Calculated properties

DFT-r2SCAN run on Ni₅RhZn₆ in Cmmm finished: permittivity at 633 nm (ε1) = -6.9, permittivity at 633 nm (ε2) = 17
DFT-r2SCAN run on Ga₅Al₂SbAs₆ in R3m, +3% uniaxial strain along [11-20], other dimensions held finished: lowest optical phonon at the zone centre (negative if imaginary) = 33.70 cm⁻¹
MACE-MPA-0 (machine-learned potential) run on NbMo₄Pt₂Rh in P-4m2 finished: lowest optical phonon at the zone centre (negative if imaginary) = 49.34 cm⁻¹
DFT-r2SCAN run on YMgSi in P-62m finished: mean Bader basin volume (Y) = 17.8 Å³, mean Bader basin volume (Mg) = 7.2 Å³, mean Bader basin volume (Si) = 39.8 Å³
DFT-r2SCAN run on KClO3 in Pnma finished: mean electron mass = 3.30 electron masses
DFT-r2SCAN run on K2CoO2F in P-3m1 (remark: doubtful) finished: mean electron mass = 3.22 electron masses
DFT-HSE06 run on KPrSiS₄ (001) in P2₁, K termination above S, from the bulk band edges (remark: 4f levels left out) finished: surface ionization energy = 4.98 eV
DFT-r2SCAN run on K2PtC2 in P-3m1 finished: distance to the next valence band = 0.00 eV
DFT-r2SCAN run on Mn2Ni9Al in P4/mmm finished: elastic constant (C11) = 266 GPa, elastic constant (C12) = 150 GPa, elastic constant (C13) = 156 GPa, elastic constant (C33) = 262 GPa, elastic constant (C44) = 145 GPa, elastic constant (C66) = 144 GPa
DFT-r2SCAN run on ordered Ga₀.₇₅Al₀.₂₅N in Pm finished: electrons per atom (filled shells, N 2p) = 4.3, band centre from the valence band top (filled shells, N 2p) = -2.71 eV
DFT-r2SCAN run on Fe3AuO in Cmcm finished: mean Bader basin volume (Fe) = 11.0 Å³, mean Bader basin volume (Au) = 19.7 Å³, mean Bader basin volume (O) = 9.8 Å³
DFT-r2SCAN run on Sc₂TiO₅ in Pnma finished: field gradient Vzz (Ti) = -6.26 ×10²¹ V/m², field gradient's asymmetry (Ti) = 0.57, quadrupole coupling size (Ti) = 37.4 MHz, highest NQR line (Ti) = 7.75 MHz
DFT-r2SCAN run on Ga₂SiF₆ in Pnnm finished: highest phonon frequency = 772 cm-1, highest longitudinal phonon frequency at gamma = 772 cm-1, mean phonon frequency = 299 cm-1, Debye temperature of the mean phonon frequency = 573 K, widest phonon gap = 152 cm-1, zero point energy = 55.5 meV/atom
DFT-PBEsol run on SnCoGe in F-43m finished: lowest optical phonon at the zone centre (negative if imaginary) = 154.5 cm⁻¹
r2SCAN+rVV10 with HSE06 band edges run on monoclinic Cu₂SnS₃(010)/tetragonal HgCdTe₂(100) [zincblende (110)] finished: valence offset (film less substrate) = -0.26 eV, conduction offset (film less substrate) = -0.09 eV
DFT-r2SCAN run on Sc2Cu2P3 in C2/m finished: colour CIELAB (L*) = 75, colour CIELAB (a*) = 0.00, colour CIELAB (b*) = 4, colour CIELAB (C*) = 4
r2SCAN+rVV10 run on C₁₃H₁₉NO₃ in P-1 finished: distance to the next valence band = 0.02 eV
phonons at Γ and the response to a field (r2SCAN) run on ordered Mg₀.₅Zn₀.₅Sb in Pca2₁, temperature: 600, bands: hse06, carriers: holes, doping: 19 finished: static permittivity, as AMSET was given it = 26.0, polar phonon's effective energy = 16 meV
r2SCAN+rVV10 run on NH₄InI₄ in I4₁/a finished: quadrupole coupling size (H) = 0.210 MHz, highest NQR line (H) = 0.158 MHz, field gradient Vzz (In) = 2.94 ×10²¹ V/m², field gradient's asymmetry (In) = 0.00, quadrupole coupling size (In) = 54.9 MHz, highest NQR line (In) = 9.14 MHz
DFT-r2SCAN run on Hf₇NbIn₄ in Cm finished: energy of formation = -0.20 eV per atom
r2SCAN shifted to the HSE06 gap run on Rb₂KDyF₆ in P2₁/c (remark: 4f levels left out) finished: onset of direct absorption at 1 per μm = 8.69 eV, calculated onset above band gap = 0.08 eV, onset of direct absorption at 10 per μm = 9.54 eV, direct absorption at 589 nm = 0.00 per μm, efficiency of an ideal solar cell 0.5 μm thick by direct absorption = 0.0 %
r2SCAN+rVV10 run on C16H23N3O5 in P1 finished: mean Bader basin volume (C) = 8.6 Å³, mean Bader basin volume (H) = 6.0 Å³, mean Bader basin volume (O) = 15.8 Å³, mean Bader basin volume (N) = 13.6 Å³
DFT-r2SCAN run on B₂O₃ (boron oxide) in P2₁2₁2₁ finished: volume = 7.2 Å³ per atom [experiment: B2O3 (P3121): volume 9.05 Å³/atom (diffraction)]
r2SCAN+rVV10 with HSE06 band edges run on orthorhombic Ba₂PdF₆(100)/cubic GeTe(100) finished: valence offset (film less substrate) = -3.03 eV, conduction offset (film less substrate) = 0.72 eV
DFT-r2SCAN run on BaCu3 in R-3m finished: elastic constant (C11) = 119 GPa, elastic constant (C12) = 50.7 GPa, elastic constant (C13) = 23.0 GPa, elastic constant (C33) = 90.3 GPa, elastic constant (C44) = 11.1 GPa, elastic constant (C14) = 6.7 GPa
DFT-r2SCAN run on CuMg₂F₆ in Cmce finished: energy above hull = 86 meV/atom, cohesive energy = 4.48 eV/atom, density = 3.92 g/cm³
DFT-r2SCAN run on BaMgAuSn₂ in I-4m2 finished: density = 7.21 g/cm³
DFT-r2SCAN run on Ca₃Ga₂Si₂ in C2/m finished: volume = 23.6 Å³ per atom
DFT-HSE06 run on Ca₂Al₂O₅ (dicalcium aluminate) in Fmmm, missing O atom (v_O), site 8f at 0.25 0.25 0.25 (remark: further charges may be stable) finished: transition level above valence band (+2/+1) = 3.01 eV, transition level below conduction band (+2/+1) = 2.15 eV, transition level above valence band (+1/0) = 3.73 eV, transition level below conduction band (+1/0) = 1.43 eV
r2SCAN+U run on K₄InPu₃O₁₂ in P-1 finished: calculated band gap with spin-orbit coupling = 0.96 eV
DFT-r2SCAN run on LiRa₂ReO₆ in Fm-3m finished: field gradient Vzz (Li) = 0.00 ×10²¹ V/m², field gradient Vzz (Ra) = 0.00 ×10²¹ V/m², field gradient Vzz (Re) = 0.00 ×10²¹ V/m², field gradient Vzz (O) = 1.48 ×10²¹ V/m², field gradient's asymmetry (O) = 0.00, quadrupole coupling size (O) = 0.917 MHz
DFT-r2SCAN run on Y₂Ir₃CuP₄ in P-4m2 finished: states at the Fermi level = 0.39 per eV per atom